Benchmark for Zr2BS (P63/mmc)

Thermal expansion at 300 K
- calculated, PBEsol, fully quasi-harmonic: 7 10⁻⁶/K
- calculated, PBEsol, quasi-harmonic to first order: 6.8 10⁻⁶/K
- measured: 7.64 10⁻⁶/K (polycrystal, 99.03% dense, 295 to 1473 K)

Lattice constant a
- calculated, DFT (r2SCAN): 3.521 Å
- measured: 3.5 Å (293 K, powder XRD)

Heat capacity at 300 K
- calculated, PBEsol, quasi-harmonic to first order, at constant pressure: 85.2 J/(K mol Zr2BS)
- measured: 87.88 J/(mol K) (heat capacity, polycrystal, 99.03% dense, 295 K)